Formula, Space group, System, Method, Remark, net spin moment [μB per atom], measured
Al₃MnOs₂, #65, -, MS1, -, 0.00, -
Mg₂N₄SiSr₂, #2, -, r2SCAN, -, 0.00, -
Sc₂Si₄Ti₃, #62, -, r2SCAN, the magnetic order is undecided, 0.13, -
Ni₈Sn, #139, -, r2SCAN, -, 0.47, -
Br₄Li₂Mn, #65, -, HSE06, -, 0.71, -
BaCuF₈Zn₂, #2, -, r2SCAN+U, -, 0.08, -
Co₁₀NbW, #149, external pressure of 4.5 GPa, optPBE-vdW, -, 0.77, -
PtTh2N2, P-3m1, -, r2SCAN, -, 0.00, -
Cu₂NbNi₅, #139, -, r2SCAN, -, 0.00, -
NiBr2, R-3m, -, r2SCAN+U+rVV10, -, 0.00, -
Na2BeS2, Ibam, -, HSE06, -, 0.00, -
AgBa₂Mg₂, #15, -, r2SCAN, -, 0.14, -
HfZr3Si2, Fmm2, -, r2SCAN+rVV10, -, 0.00, -
Ag₂BGaO₄, #36, -, r2SCAN, -, 0.00, -
corundum-type V2O3, R-3c, +0.5% biaxial strain in the (11-20) plane, r2SCAN, -, 0.80, -
Ag₂BaSSe₃Si, #8, -, r2SCAN+rVV10, -, 0.00, -
CuO₅Sc₃, #156, -, r2SCAN, -, 0.00, -
CrPd₃, #139, external pressure of 7.5 GPa, TM, -, 0.68, -
BaNiO₈P₂, #147, -, r2SCAN+U, -, 0.00, -
Mn3AsN, I4/mcm, -, r2SCAN, -, 0.00, -
Gd₂O₁₅W₄, #2, -, r2SCAN, -, 0.00, -
schreibersite (triiron phosphide), -, -, revPBE, -, 1.48, saturation moment per atom = 1.381 μB (magnetization extrapolated to infinite field and 0 K)
CoF₆Tl₂Zn, #225, -, r2SCAN+U, -, 0.00, -
Ca₂S₄Sn, #70, -, r2SCAN+rVV10, -, 0.00, -